Compound  Symmetry  System  Functional  Remark  Result  measured
ScZrPdPt  F-43m  -  r2SCAN meta-GGA  -  unscreened plasma energy of free electrons 5.25 eV; lowest plasmon 12.21 eV; plasmonic quality −ε1/ε2 at 633 nm 0.89; sunlight absorbed by an opaque piece 38 %; daylight through a 10 nm film 54 %; mean interband ε2 from 800 to 2500 nm 29  -
monoclinic BiAuTe  C2/c, #15  (110) face  r2SCAN+rVV10  -  surface ionization energy 4.73 eV  -
cristobalite-type GeO2  P41212, #92  +3% biaxial strain in the (110) plane  r2SCAN+D3(BJ)-ATM  -  lowest optical phonon at the zone centre (negative if imaginary) 72.57 cm⁻¹; mean electronic relative permittivity 2.763; long-wavelength refractive index (mean over directions) 1.662  unstrained GeO2 (P42/mnm): electronic permittivity 4.1 (in the basal plane); unstrained GeO2 (quartz, P3121): refractive index 1.735
tetragonal AgCu2VSe4  P-42m, #111  -  DFT (PBEsol)  -  elastic constant C13 17.44 GPa; elastic constant C33 63.91 GPa; elastic constant C44 11.72 GPa; Poisson's ratio (Hill average) 0.286; longitudinal speed of sound in a polycrystal 3.277 km/s; transverse speed of sound in a polycrystal 1.795 km/s  -
tetragonal MoPt12Zn3  P4/mmm, #123  -  r2SCAN meta-GGA  -  plasma frequency 3.88 eV; rms Fermi velocity 3.25 ×10⁵ m/s; resistivity times mean free path 11.5 ×10⁻¹⁶ Ω m²; lowest plasma frequency 2.61 eV; highest plasma frequency 4.38 eV; resistivity times mean free path along best axis 9.19 ×10⁻¹⁶ Ω m²  -
triclinic ordered In0.5Ga1.5O3  P-1, #2  Cl_O, site 2i at 0.24 0.32 0.4  r2SCAN with HSE06 band edges  further charges may be stable  transition level above valence band (+1/0) 3.73 eV; transition level below conduction band (+1/0) 0.03 eV  -
famatinite-type Cu3AsSe4  -  -  r2SCAN meta-GGA  -  plasma energy in r2SCAN 1.87 eV; resistivity at 300 K of a square wire 8 nm wide in r2SCAN 126.0 μΩ cm; phonon-limited resistivity at 77 K by Ziman's formula in r2SCAN 13.03 μΩ cm; Drude lifetime of the electrons at 300 K in r2SCAN 20.0 fs; rise of the phonon-limited resistivity with temperature at 300 K in r2SCAN 0.352 % per K; ratio of the highest to the lowest resistivity by direction in r2SCAN 1.23  -
tetragonal CaAl3Zn  I4mm, #107  -  DFT (PBEsol)  -  lowest optical phonon at the zone centre (negative if imaginary) 127.8 cm⁻¹; resistivity from phonons at 300 K (in the basal plane) 7.558 μΩ cm; resistivity from phonons at 300 K (along c) 36.91 μΩ cm; electron-phonon coupling constant λ 0.212; electrons' mean free path at 300 K 22.11 nm  -
tetragonal V7Cr  I4/mmm, #139  Nb_Cr, 1 in 4  r2SCAN meta-GGA  -  density of states within about 0.4 eV of the Fermi level 1.493 states/eV per atom  -
monoclinic Ag2Au3Zn8  C2/m, #12  -  r2SCAN meta-GGA  -  interband ε2 (0.5 eV) 100; interband ε2 (0.75 eV) 60; interband ε2 (1 eV) 39; interband ε2 (1.25 eV) 33; interband ε2 (1.5 eV) 29; interband ε2 (2 eV) 16  -
La2RhIr3Sn4  P-4m2  -  r2SCAN meta-GGA  -  mean interband ε2 from 800 to 2500 nm 37  -
monoclinic Sc2Ti2O7  C2/c, #15  (110) face  r2SCAN meta-GGA  -  surface energy 0.96 J/m²  -
SrVMnP2  I-4m2  -  r2SCAN meta-GGA  -  shear modulus 36.5 GPa; Young's modulus 91.8 GPa; Poisson ratio 0.26; density 4.40 g/cm³; hydrostatic bulk modulus 63.0 GPa; universal anisotropy index 0.46  -
In2SbTe  R3m  -  r2SCAN+rVV10  -  net magnetic moment 0.00 μB per atom  -
orthorhombic Ca3AsN  -  -  r2SCAN's bands fitted to HSE06's (with spin-orbit coupling)  -  band gap of the bands used, in HSE06 with spin-orbit coupling 1.64 eV  -
monoclinic La6Bi5Se  C2/m, #12  -  r2SCAN+rVV10  -  resistivity times mean free path along worst axis 50.0 ×10⁻¹⁶ Ω m²  -
Nb2Se9(010)/AlAs(110) junction  -  -  r2SCAN+rVV10 with HSE06 band edges  -  valence offset (film less substrate) 0.0755 eV; conduction offset (film less substrate) -0.416 eV  -
cubic Sr2ScAuO6  Fm-3m, #225  on the lattice of Ba2ScAuO6  r2SCAN+D3(BJ)  without LO-TO splitting  highest zone-center phonon frequency 735 cm⁻¹  -
Cs4CdP2  R-3m  -  r2SCAN+rVV10  -  formation energy -0.47 eV per atom  -
monoclinic Ag3In2Sn2  C2/m, #12  (110) face, 9.0 Å film  OFR2  -  density of states within about 0.2 eV of the Fermi level 0.373 states/eV per atom  -
orthorhombic RbLiNp2Se4  Cmcm, #63  -  r2SCAN+rVV10  -  nearest neighbours (Li–Se) 2.49 Å; nearest neighbours (Np–Se) 2.92 Å; nearest neighbours (Rb–Se) 3.39 Å  -
cubic Ag3InTiS4  P-43m, #215  -  r2SCAN+rVV10  elastically unstable  elastic constant (C11) 62.6 GPa; elastic constant (C12) 28.8 GPa; elastic constant (C44) -1.0 GPa  -
rhombohedral Mg2RhIrO6  R3, #146  at 300 K  r2SCAN meta-GGA  -  median free path (heat carriers) 60 nm; median speed (heat carriers) 3.4 km/s; median lifetime (heat carriers) 16 ps  -
Fm-3m Cu(110) on Fd-3m La2Hf2O7(110)  -  -  r2SCAN+rVV10  this method failed a lab check: work of separation  work of separation 0.91 J/m²  -